Y2B3C2 (Cmmm), (101) surface by r2SCAN meta-GGA -> workfunction 2.88 eV
Ca2ThMoO12P2 (#141) by a hybrid's calculation of manganese's light (HSE06 ΔSCF on r2SCAN+U's structure, scaled to measurement) -> emission energy Eem of Mn²⁺ 2.3 eV
Co3B2O6 (#58) by r2SCAN+U -> convex hull distance ΔE_hull 8 meV per atom, density 4.66 g/cm^3
Bi5Pd3Ba2 (#72) by r2SCAN+rVV10 -> number of 6p electrons per bismuth atom in filled states 3.5, centroid of the occupied Bi 6p PDOS (EF = 0) -2.97 eV
Zn2NiSc3 (#123) by DFT (PBEsol) -> B0 93 GPa
AlYSe3 (#6) by r2SCAN+rVV10 -> atomic volume 31.0 Å³ per atom
V2CuO6 (#2) by Boltzmann equation in r2SCAN+U -> wave-like tunneling fraction of the lattice thermal conductivity at 300 K from the Boltzmann transport equation with r2SCAN+U 7.76 %, mean fractional linewidth ⟨Γ/ω⟩ at T = 300 K from the r2SCAN+U phonon Boltzmann equation 2.80 %
Zn3Pt4Zr (#51) by r2SCAN meta-GGA -> number of 4d electrons per zirconium atom in filled states 3.1, centroid of the occupied Zr 4d PDOS (EF = 0) -3.57 eV, number of 5d electrons per platinum atom in filled states 9.1, centroid of the occupied Pt 5d PDOS (EF = 0) -3.68 eV, number of 3d electrons per zinc atom in filled states 10, centroid of the occupied Zn 3d PDOS (EF = 0) -7.56 eV
Ni6O7 (P-1) by r2SCAN+U -> maximum magnetic moment on an individual atom 1.66 μ_B, saturation magnetization 0.00 T, energetic preference for ferromagnetism over the lowest-lying alternative ordering -53 meV per magnetic atom
Mo4W2TaTi2 (#12), (100)-oriented surface, 19.1 Å film by GAM -> workfunction 4.04 eV
tetragonal TiPbO3 (#99) by strained cells' levels (r2SCAN, without spin-orbit coupling) -> hole deformation potential 2.4 eV
NpAgLiCl6 (#163) by r2SCAN+rVV10 -> atomic volume 24.4 Å³ per atom
Nb2GaAgS5 (#31) by r2SCAN+rVV10 -> net spin moment 0.00 μB/atom
CoLi2SiO4 (#33) by r2SCAN+U -> C44 50.7 GPa, C55 42.1 GPa, C66 48.0 GPa
zinc blende AlAs, Mg substituting for Al, in the growth that favours it most by r2SCAN with HSE06 band edges (remark: further charges may be stable) -> defect formation energy of the 0 charge state for EF at the valence band edge 1.20 eV, defect formation energy of the -1 charge state for EF at the valence band edge 1.51 eV
NiP (Cmc21) by r2SCAN meta-GGA -> shear modulus μ 78.9 GPa, Young's modulus 205 GPa, lateral contraction ratio ν 0.30, density 6.08 g/cm^3, bulk modulus of elasticity 173 GPa, universal anisotropy index A^U 0.20
ZrCuZn2 (Fm-3m) by r2SCAN meta-GGA -> density 7.78 g/cm^3, formation energy ΔEcp relative to the most competing phases 110 meV per atom, cohesion energy 3.31 eV per atom, D(EF) 0.38 per eV per atom
CrZnP2O7 (#14) by r2SCAN+U -> convex hull distance ΔE_hull 40 meV per atom, density 3.82 g/cm^3
Be2ZnSe3 (#9), at 300 K by r2SCAN meta-GGA -> cutoff frequency for 50% of the phonon heat transport 50 cm^-1, cutoff frequency for 90% of the phonon heat transport 149 cm^-1
ScLa6Ge2S14 (#143) by r2SCAN meta-GGA -> mean Bader atomic volume of lanthanum 21.0 Å^3, mean Bader atomic volume of scandium 10.1 Å^3, mean Bader atomic volume of germanium 12.7 Å^3, mean Bader atomic volume of sulfur 27.9 Å^3
K4PdP2S8 (P-1) by r2SCAN+rVV10 (remark: without LO-TO splitting) -> maximum zone-center phonon frequency (no LO-TO splitting) 599 cm^-1
NiLaSrO4 (#63), at 300 K by r2SCAN+U -> cutoff frequency for 50% of the phonon heat transport 74 cm^-1, cutoff frequency for 90% of the phonon heat transport 494 cm^-1
Sn2In3Mg (#65) by r2SCAN meta-GGA -> abs. cross section per particle volume (small sphere in water, 400–700 nm) 4.5 μm²/μm³, abs. cross section per particle volume (small sphere in water, 700–1350 nm) 1.2 μm²/μm³
NaCa2C3H (#127) by r2SCAN shifted to the HSE06 gap -> static refractive index n(0) 2.41, electronic contribution to the dielectric constant 5.83, real refractive index (589 nm) 2.66, birefringence Δn at long wavelengths 0.225, birefringence Δn at 589 nm 0.264, direct optical absorption onset E_onset at 1 μm⁻¹ 2.60 eV